{"compound": "tetragonal intermetallic Y5Rh2Ga", "space_group": "I4/mcm, tetragonal", "method": "DFT-r2SCAN", "zz component of the Rh electric-field-gradient tensor in its principal axis system [×10²¹ V/m²]": -6.41, "ηQ(Rh)": 0.30, "zz component of the Ga electric-field-gradient tensor in its principal axis system [×10²¹ V/m²]": -0.13, "ηQ(Ga)": 0.00, "Ga quadrupolar coupling magnitude [MHz]": 0.520, "highest zero-field quadrupole resonance frequency of the Ga nuclei [MHz]": 0.260}
{"compound": "hexagonal intermetallic TiAu3Zn5", "space_group": "P63/mcm, hexagonal", "method": "DFT-r2SCAN", "Ti 3d PDOS at EF (states/eV/Ti atom)": 1.23, "Au 5d PDOS at EF (states/eV/Au atom)": 0.057, "Zn 3d PDOS at EF (states/eV/Zn atom)": 0.005}
{"compound": "orthorhombic intermetallic Sc2MgZr4", "space_group": "Cmmm, orthorhombic", "method": "DFT-r2SCAN", "spectral extent of optical hyperbolicity [eV]": 0.00, "average interband contribution to Im(ε) in the 800–2500 nm range": 44}
{"compound": "RuAl2", "space_group": "I4/mmm", "system": "Co substituting for Al, 1 in 32", "experiment": "undoped RuAl2 (Fddd): band gap = 0.3 eV (polycrystal, 95% dense, Arrhenius fit of resistivity above 500 K)", "method": "HISS", "remark": "doubtful: the moment doesn't fit the electron count, so bands are partly filled on this k-mesh", "theoretical largest eigenvalue gap in the neighborhood of the Fermi level [eV]": 0.302, "theoretical energy gap between occupied and unoccupied states [eV]": 0.000, "total spin moment per cell [μ_B]": 1.5, "largest single-site spin moment (m_max) [μ_B]": 1.779}
{"compound": "tetragonal intermetallic CePt2Sn2", "space_group": "P4/nmm, tetragonal", "experiment": "volume = 21.79 Å³/atom (diffraction)", "method": "DFT-r2SCAN", "mean atomic volume [Å³ per atom]": 23}
{"compound": "monoclinic PoS2", "space_group": "C2/m, monoclinic", "method": "r2SCAN+rVV10", "conduction-band effective mass along b [m₀]": 0.30, "electron effective mass me* at 22° from c [m₀]": 0.57, "conduction-band effective mass at 8° from [101] [m₀]": 1.6}
{"compound": "Pnma PdSi(011) on P63/mmc YCuO2(10-10)", "method": "r2SCAN+rVV10", "remark": "this method failed a lab check: work of separation", "work of separation [J/m²]": 1.58}
{"compound": "tetragonal copper indium aluminum telluride Cu2InAlTe4", "space_group": "I-4, tetragonal", "system": "at 300 K", "method": "r2SCAN+rVV10", "size of cubic forces relative to harmonic forces in per cent for classical thermal motion": 21, "percent of heat-carrying phonon scattering due to four-phonon processes": 17, "percent of lattice heat conduction due to interband phonon tunneling": 1}
{"compound": "3R-MoTe2", "space_group": "R3m, rhombohedral", "method": "r2SCAN+rVV10", "electron effective mass mn* (density of states) [m₀]": 2.2, "effective DOS Nc (T = 300 K) [per cm³]": 8.1e+19, "splitting between the lowest and second-lowest conduction bands [eV]": 0.62, "effective mass of holes [m₀]": 1.4, "valence-band density-of-states effective mass [m₀]": 1.4, "hole effective density of states (Nv) at 300 K [per cm³]": 4.3e+19}
{"compound": "tetragonal intermetallic SrPdPtIn2", "space_group": "P4/nmm, tetragonal", "method": "DFT-r2SCAN", "shortest Pt–In bond length [angstrom]": 2.65, "shortest Pd–In bond length [angstrom]": 2.67, "shortest Sr–Pd bond length [angstrom]": 3.47}
{"compound": "C54-TiSi2(311)//Si(111) interface, Al on Si site", "system": "1.3×10¹⁴ per cm²", "method": "DFT-r2SCAN", "remark": "an idealized interface; this method failed its lab check", "electron barrier height [eV]": 0.40, "Schottky barrier height to p-type material, φBp [eV]": 0.38}
{"compound": "CdCoTeO6", "space_group": "P-31c", "method": "r2SCAN+U", "hole effective mass in the ab plane [m₀]": 7.5, "effective mass of holes in the c direction [m₀]": 7.3}
{"compound": "cubic strontium zirconium lead oxide Sr4Zr3PbO12", "space_group": "Im-3m, cubic", "system": "on the lattice of Ba4Zr3PbO12", "method": "r2SCANh", "theoretical electronic band gap [eV]": 3.7}
{"compound": "orthorhombic intermetallic LaCuSn2", "space_group": "Cmcm, orthorhombic", "method": "DFT-r2SCAN", "color coordinate L*": 78, "CIELAB a* (+ red, − green)": 0.00, "CIELAB b* (+ yellow, − blue)": 3, "C*": 3}
{"compound": "hexagonal intermetallic Zr5Ir3(10-12) surface", "space_group": "P63/mcm, hexagonal", "method": "DFT-r2SCAN", "E_vac − EF [eV]": 3.9}
{"compound": "tetragonal nickel arsenide Ni6As", "space_group": "P4/mmm, tetragonal", "method": "DFT-r2SCAN", "zz component of the As electric-field-gradient tensor in its principal axis system [×10²¹ V/m²]": 0.06, "ηQ(As)": 0.00, "As quadrupolar coupling magnitude [MHz]": 0.441, "highest zero-field quadrupole resonance frequency of the As nuclei [MHz]": 0.220}
{"compound": "monoclinic magnesium aluminum silicide Mg17Al11Si", "space_group": "Cm, monoclinic", "method": "DFT-r2SCAN", "density of states at the Fermi energy [per eV per atom]": 0.32}
{"compound": "cubic strontium iron niobium oxide Sr2FeNbO6(100) surface", "space_group": "Fm-3m, cubic", "system": "outermost layer FeNbO4, subsurface Sr2O2 and, on the other side, outermost layer Sr2O2, subsurface FeNbO4", "method": "r2SCAN+U", "mean specific surface energy [J/m²]": 1.23, "energy of occupied surface states above the valence band maximum [eV]": 0.64, "average of the principal surface stresses (mean of both faces, tension positive) [N/m]": 2.0}
{"compound": "monoclinic cesium terbium dysprosium sulfide Cs3Tb2DyS6", "space_group": "C2/m, monoclinic", "system": "Zr-for-Tb substitution", "method": "r2SCAN+rVV10 with HSE06 band edges", "remark": "further charges may be stable", "zero-phonon line for hole capture in charge state 0 [eV]": 2.50, "E_rel (h⁺ capture at q = 0) [eV]": 0.37, "mean phonon energy ħω for hole capture at q = 0 [meV]": 33, "Huang–Rhys factor (lower bound) for hole capture in the 0 charge state": 11.3, "classical barrier height Eb for nonradiative h⁺ capture at q = 0 [eV]": 3.04, "PL band maximum ħω_max for radiative capture of a VBM hole in charge state 0 [eV]": 2.13}
{"compound": "Sr2GeAs2", "space_group": "Pmc21", "method": "r2SCANh", "theoretical electronic band gap [eV]": 0.0}
{"compound": "cubic manganese thorium chloride MnTh6Cl15", "space_group": "Im-3m, cubic", "method": "r2SCAN+rVV10", "remark": "has imaginary modes", "frequency of the most unstable phonon mode [cm-1]": -109}
{"compound": "AgIn2PSe2", "space_group": "I-4m2", "method": "PBEsol+D3(BJ)", "theoretical electronic band gap [eV]": 0.0}
{"compound": "zinc-blende InP", "space_group": "F-43m, cubic", "system": "Co-for-In substitution, 1 in 16", "method": "DFT-r2SCAN", "a [angstrom]": 5.860, "avg. dopant–NN distance (4 neighbors) [angstrom]": 2.298, "change in average atomic volume [%]": -2.375}
{"compound": "PdPtGa2", "space_group": "P21", "method": "DFT-r2SCAN", "elastic constant C46 [GPa]": 3.4}